First-principles data

Zn₂Cu₃ (Fdd2, orthorhombic) by r2SCAN => CIELAB lightness L* 84, a* (CIELAB colour) 2, b* value 3, chroma in the CIE L*a*b* colour space 3
matlockite-type neodymium oxide chloride by HSE06 => volume per atom 19 Å3/atom; vs experiment: volume = 18.25 Å³/atom (diffraction)
Rh₅Fe₂Mo (I4/mmm, tetragonal) by r2SCAN => volume per atom 14 Å3/atom
CuLa₂SbS₅ (Ima2, orthorhombic) by HSE06 => calculated direct band gap 2.50 eV, calculated SOC-corrected band gap 2.34 eV, calculated min. direct gap (incl. SOC) 2.42 eV; vs experiment: band gap = 2.06 eV
Ga₂Pt₂LuSr (P-3m1, trigonal) by MACE-MPA-0 (machine-learned potential) => ΔEf -1.0 eV atom⁻¹
Ag₄Pt₃ (C2/m, monoclinic) by r2SCAN => volume per atom 16 Å3/atom
C₅H₆N₂O₄ (P-1, triclinic), at 3 gigapascals by r2SCAN+D3(BJ)-ATM => volume per atom 8 Å3/atom; vs experiment: C5H6N2O4 (P-1) at ambient pressure: volume = 9.88 Å³/atom (293 K, diffraction)
Ga₂AgSr (Cmcm, orthorhombic) by r2SCAN => unscreened free-carrier plasma energy ħω_p 4.21 eV, lowest bare plasma energy over all polarisations 3.96 eV, energy of the lowest plasmon mode 12.57 eV, Q_LSP (−ε′/ε″) at 633 nm 0.38, solar energy absorption of an opaque layer 39 %, visible light transmittance of a 10 nm film 27 %